- SrCo₄O₈ [C2/m, monoclinic]: r2SCAN+U C46 -9.8 GPa
- thenardite-type Cd₂SiO₄: r2SCAN+D4 bulk modulus B_0 133 GPa; vs experiment: bulk modulus = 119.5 GPa (by diffraction, on a single crystal)
- Sc₃Au₂Zn [P4/mmm, tetragonal]: GGA-PBEsol bulk modulus B_0 104 GPa
- BaAgSb [P6₃/mmc, hexagonal], Cd substitutional on Ag, 1 out of 8: GGA-PBEsol substitutional energy 0.5 eV
- KBiPo₂ [R3̄m, rhombohedral]: r2SCAN+rVV10 theoretical minimum vertical gap between the valence and conduction bands 0.88 eV, theoretical E_g^SOC 0.00 eV
- AlGaAs₂(100) [zincblende (110)]/AgInS₂(110) junction: HSE (remark: not checked against measurements) valence band step from the substrate to the film 0.81 eV, conduction band step from the substrate to the film 1.12 eV
- Ca3YAlGeTe2O14 [C2/m]: G0W0 with spin-orbit coupling theoretical electronic band gap 4.4 eV
- CoPd12Pt3 [P4/mmm]: r²SCAN N(E_F) with SOC 1.25 per eV per atom
- Pt₂ZnGa₃ [Pmc2₁, orthorhombic]: r²SCAN C_abs/V of a small sphere in water (400–700 nm) 12 μm²/μm³, C_abs/V of a small sphere in water (700–1350 nm) 5.1 μm²/μm³
- BaAg2SnSeS3 [P1], electrons: HSE06 + spin-orbit coupling thermoelectric power (TEP) at room temperature with doping of 1e+18 per cubic centimetre -340 μV/K, thermoelectric power (TEP) at room temperature with doping of 1e+19 per cubic centimetre -158 μV/K, thermoelectric power (TEP) at room temperature with doping of 1e+20 per cubic centimetre -44 μV/K
- Hf₃Se₂ [I4/mmm, tetragonal], scheme: MBD-FI, parts: layers: HSE06+TS exfoliation energy from HSE06 with the Tkatchenko–Scheffler correction 73.5 meV/Å²
- La₄YAg [P4/mmm, tetragonal]: r²SCAN bulk modulus B_0 31 GPa
- In₃PO₄ [P6₃, hexagonal], Sn substitutional on In: r2SCAN with HSE06 band edges number of unpaired spins in charge state +1 0.00, number of unpaired spins in charge state 0 1, number of unpaired spins in charge state -1 0.00
- Ba₀.₅Sr₀.₅Zr₀.₇₅Ti₀.₂₅O₃/PbZrO₃ interface on Ba₀.₅Sr₀.₅Zr₀.₇₅Ti₀.₂₅O₃(001): a dielectric-dependent hybrid + spin-orbit coupling (remark: this method failed a lab check: barrier for electrons) conduction band step from the first layer to the second layer 0.240 eV
- Zr2SbAs [R3m]: r²SCAN nearest-neighbour Zr–As distance 2.68 angstrom, nearest-neighbour Zr–Sb distance 2.96 angstrom
- GaRuSbO₆ [P4₂nm, tetragonal]: r²SCAN shear modulus G 116 GPa, Young modulus 298 GPa, Poisson's ratio 0.28, calculated density 6.67 g/cc, B 227 GPa, A^U 1.4
- RhPd₆Cu [P4/mmm, tetragonal]: r2SCAN + spin-orbit coupling MCA constant 0.80 MJ/m³, magnetocrystalline anisotropy (MCA) 0.58 meV per magnetic atom, magnetic anisotropy field H_K 5.6 T, magnetic hardness parameter 2.80, upper limit of the energy product 25 kJ/m³, spin magnetization μ₀M 0.36 T
- Ni₅Ga₃Sn₂ [Cmcm, orthorhombic]: r²SCAN L* (CIELAB colour) 73, CIELAB a* (+ red, − green) 0.00, CIELAB b* 3, chroma in the CIE L*a*b* colour space 3
- Sr₂NiIn₂ [C2/m, monoclinic]: r²SCAN (ρλ)_max (worst transport axis) 62.8 ×10⁻¹⁶ Ω m²
- olivine-type Mg₂SiS₄, S vacancy, crystallographic site 8d, x/a = 0.17, y/b = 0.52, z/c = 0.25: r2SCAN with HSE06 band edges (remark: further charges may be stable) spectral width of the emission at room temperature (e⁻ capture, initial q = +1) 0.59 eV
- DyGa₃ [R3̄m, rhombohedral]: r²SCAN L* (CIELAB colour) 86, CIELAB a* (+ red, − green) 0.00, CIELAB b* 1, chroma in the CIE L*a*b* colour space 1
- Al₂BiAs(101) surface [I4̄2d, tetragonal], a half layer of Bi termination above Al, from the bulk band edges: r2SCAN+rVV10 surface electron affinity 3.6 eV
- Ba₆As₃IBr₂ [C2/m, monoclinic]: r2SCAN+rVV10 V_zz at the I nucleus -3.47 ×10²¹ V/m², η_Q(I) 0.32, I quadrupolar coupling constant C_Q (absolute value) 57.8 MHz, highest zero-field quadrupole resonance frequency of the I nuclei 17.0 MHz, V_zz at the Br nucleus -1.43 ×10²¹ V/m², η_Q(Br) 0.24
- Na₂Ni(CN)₄·3H₂O [P1̄, triclinic]: r2SCAN+rVV10 VB1–VB2 splitting 0.10 eV